Simulation summary

U4B3C5 (space group Pmm2), +3.6% uniaxial strain along [100] by DFT-HSE06 → computed energy band gap 0.0 eV
DyVO$_{4}$ (space group I4$_{1}$/a) by DFT-HSE06 (remark: 4f levels left out) → computed energy band gap 4.4 eV [observed: DyVO4 (I41/amd): band gap 3.72 eV (powder, diffuse reflectance)]
Ce$_{2}$SeCl$_{2}$ (space group R-3m) by DFT-HSE06 → computed energy band gap 0.0 eV
NbP (space group I41md) by PBEsol0 → computed energy band gap 0.0 eV [observed: band gap 0 eV (a metal, no gap)]
ordered BaSe$_{0.5}$Te$_{0.5}$ (space group R-3m), (11-20) facet, t$_{film}$ = 19.0 Å by DFT-PBEsol → computed energy band gap 1.3 eV
LiLaTe$_{2}$ (space group R-3m) by DFT-r2SCAN → computed energy band gap 1.5 eV
K$_{4}$Li$_{2}$TiGe$_{4}$O$_{13}$ (space group P4nc) by DFT-HSE06 → computed energy band gap 5.5 eV
CrTi$_{6}$O$_{12}$ (space group P-1) by DFT-HSE06 → computed energy band gap 1.3 eV